ordered In0.5Al0.5S [I4/mcm] by r²SCAN (remark: without LO-TO splitting) => highest zone-center phonon 521 cm⁻¹
indium gallium aluminum arsenide In3Ga3AlAs7 [R3m], lattice parameters set to In3Ga3AlSb7 values by GGA-PBEsol (remark: without LO-TO splitting) => highest zone-center phonon 282 cm⁻¹
Pa-Ru-In compound PaRu2In [Fm-3m] by GGA-PBEsol (remark: without LO-TO splitting) => highest zone-center phonon 163 cm⁻¹
La-Mg-Al compound La6Mg22Al [Fm-3m] by r²SCAN (remark: without LO-TO splitting) => highest zone-center phonon 303 cm⁻¹
RhAu [I41/amd] by HISS (remark: without LO-TO splitting) => highest zone-center phonon 192 cm⁻¹
HfTi2Pt4P4 [I-42m] by GGA-PBEsol (remark: without LO-TO splitting) => highest zone-center phonon 366 cm⁻¹
LiRhF4 [Cmmm] by PET-MAD-S 1.6 (machine-learned potential) (remark: without LO-TO splitting) => highest zone-center phonon 560 cm⁻¹
C3H11NO7P2Zn [P-1] by r²SCAN+rVV10 (remark: without LO-TO splitting) => highest zone-center phonon 3221 cm⁻¹
LiYPtSi [F-43m] by MACE-MPA-0 (machine-learned potential) (remark: without LO-TO splitting) => highest zone-center phonon 399 cm⁻¹
lithium yttrium chloride LiYCl4 [C2/m], +1% uniaxial strain parallel to [010] by PET-OMat-S+D3(BJ) (machine-learned potential) (remark: without LO-TO splitting) => highest zone-center phonon 308 cm⁻¹
gold zinc aluminum telluride AuZn2AlTe4 [I-42m] by r²SCAN (remark: without LO-TO splitting) => highest zone-center phonon 312 cm⁻¹
TiPt4Al [Cmmm], +3% biaxial strain in the (001) plane by r²SCAN (remark: without LO-TO splitting) => highest zone-center phonon 365 cm⁻¹
Ba2F2Se2Zn [P-4m2] by r²SCAN (remark: without LO-TO splitting) => highest zone-center phonon 288 cm⁻¹
Na2BaS2 [P-3m1] by PET-MAD-S 1.6 (machine-learned potential) (remark: without LO-TO splitting) => highest zone-center phonon 232 cm⁻¹
scandium titanium oxide Sc2Ti4O9 [Cc] by r²SCAN+U (remark: without LO-TO splitting) => highest zone-center phonon 678 cm⁻¹
Mo-Zn compound MoZn8 [I4/mmm], lattice parameters set to MoPd8 values by PET-OMat-S (machine-learned potential) (remark: without LO-TO splitting) => highest zone-center phonon 179 cm⁻¹
kesterite-type Cu2GeTe4Zn by r²SCAN (remark: without LO-TO splitting) => highest zone-center phonon 214 cm⁻¹
Y2(CO3)2(C2O4)·2H2O [Cmcm] by r²SCAN+rVV10 (remark: has imaginary modes; without LO-TO splitting) => highest zone-center phonon 3531 cm⁻¹
barium niobium oxide BaNb2O6 [Pbcn] by MACE-MPA-0 (machine-learned potential) (remark: without LO-TO splitting) => highest zone-center phonon 869 cm⁻¹
potassium calcium tantalum oxide KCa2TaO5 [Immm] by HSE (remark: without LO-TO splitting) => highest zone-center phonon 755 cm⁻¹
Hf-Ru-Cd compound HfRu2Cd [P4/mmm] by GGA-PBEsol (remark: without LO-TO splitting) => highest zone-center phonon 233 cm⁻¹
COS [R3m], at a pressure of 1 GPa by rVV10 (remark: without LO-TO splitting) => highest zone-center phonon 1960 cm⁻¹; vs experiment: COS (R3m): highest zone-centre phonon = 2004 cm⁻¹ (film, 65 K, infrared transmission at normal incidence)
Ta6AlSn [Pm-3] by GGA-PBEsol (remark: without LO-TO splitting) => highest zone-center phonon 279 cm⁻¹
barium indium arsenide Ba3In2As4 [C2/m] by r²SCAN+rVV10 (remark: without LO-TO splitting) => highest zone-center phonon 221 cm⁻¹
B2H2O3Sn [P31m] by r²SCAN+rVV10 (remark: without LO-TO splitting) => highest zone-center phonon 2291 cm⁻¹
Fe-Rh-Pd-Zn compound FeRhPdZn [F-43m] by MACE-MPA-0 (machine-learned potential) (remark: without LO-TO splitting) => highest zone-center phonon 188 cm⁻¹
O2Si [C2], biaxially strained by -2.4% in the (010) plane by DFT-LDA (remark: without LO-TO splitting) => highest zone-center phonon 1183 cm⁻¹; vs experiment: unstrained O2Si (P42/mnm): highest zone-centre phonon = 966.2 cm⁻¹ (Raman)
rock-salt AlN, biaxially strained by -3.6% in the (001) plane, cell otherwise fixed by r²SCAN+D3(BJ)-ATM (remark: without LO-TO splitting) => highest zone-center phonon 623 cm⁻¹; vs experiment: AlN (F-43m): highest zone-centre phonon = 646 cm⁻¹ (film, infrared spectroscopic ellipsometry)
Ag-Cu-In compound AgCuIn4 [P4/mmm] by r²SCAN (remark: without LO-TO splitting) => highest zone-center phonon 164 cm⁻¹
brownmillerite In2O5Sr2, ε = +2% along [001], all other strain components zero by r²SCAN (remark: without LO-TO splitting) => highest zone-center phonon 664 cm⁻¹
B2 RuSi, [110]–[001] shear strain: +3.38% by r²SCAN (remark: without LO-TO splitting) => highest zone-center phonon 278 cm⁻¹
Co2RhAl3 [P4/mmm] by r²SCAN (remark: without LO-TO splitting) => highest zone-center phonon 405 cm⁻¹